Simulation summary

According to HSE06 hybrid DFT, a nearest-neighbor Al_Si–S_Si pair in Si has an Eb (p-type limit, EF = Ev, positive means attraction) of 1.62 eV, an Eb (EF = Ev + Eg/2, positive means attraction) of 1.58 eV, an Eb (n-type limit, EF = Ec, positive means attraction) of 1.01 eV and an Eb (neutral defects, positive means attraction) of 2.15 eV.
At the r2SCAN meta-GGA level, FeCoPt (space group I4mm, tetragonal) shows a ΔEf of -0.20 eV atom⁻¹.
At the r2SCAN meta-GGA level, VCoSb (space group F-43m, cubic) shows a calculated band-gap energy of 0.00 eV.
At the r2SCAN with HSE06 band edges level, the Cu_Zn defect in CuZn3InS5 (space group P1, triclinic) (Wyckoff site 1a, (x, y, z) = (0.99, 0.4, 0.79), atomic chemical potentials minimizing the defect formation energy) (remark: further charges may be stable) shows a formation energy (charge 0, Fermi level at VBM) of 0.45 eV, a formation energy (charge -1, Fermi level at VBM) of 1.04 eV and a formation energy (charge -2, Fermi level at VBM) of 4.00 eV.
According to r2SCAN meta-GGA, double perovskite Ba2ScSbO6 has a calculated band-gap energy of 4.19 eV. In experiments on Ba2ScSbO6 (Fm-3m), the band gap is 4.2 eV (powder, diffuse reflectance).
According to r2SCAN meta-GGA, YHfN2 (space group R-3m) has a mean Y Bader volume of 12.9 Å^3, a mean Hf Bader volume of 11.2 Å^3 and a mean N Bader volume of 13.7 Å^3.
According to r2SCAN+U, LiCaTiF6 (space group Cc, monoclinic) has a cell volume per atom of 12.6 Å3/atom.
At the r2SCAN meta-GGA level, BaLaCu2Si2 (space group P-3m1, trigonal) shows a width of the hyperbolic frequency range of 0.00 eV and an average interband dielectric loss factor ε″ over the 800–2500 nm band of 28.
At the r2SCAN+rVV10 level, KAs2Se4 (space group P-1) shows an energy above the convex hull of 0.0 meV per atom, a cohesive energy of the solid of 3.01 eV atom⁻¹ and a crystallographic density Dx of 4.48 g/cm3.
At the r2SCAN meta-GGA level, Cr2GeN (space group R-3m, rhombohedral) shows an average net Bader charge per Cr atom of 1.14 e, an average net Bader charge per Ge atom of -0.65 e and an average net Bader charge per N atom of -1.62 e.
At the r2SCAN+D3(BJ)+SOC level, Ti2Si (space group I4/mcm, tetragonal) shows a cell volume per atom of 15.1 Å3/atom.
At the r2SCAN meta-GGA level, FePt5 (space group C2/m, monoclinic) shows a D(EF) with spin-orbit interaction of 0.78 per eV per atom and an atomization energy per atom with SOC of 5.23 eV atom⁻¹.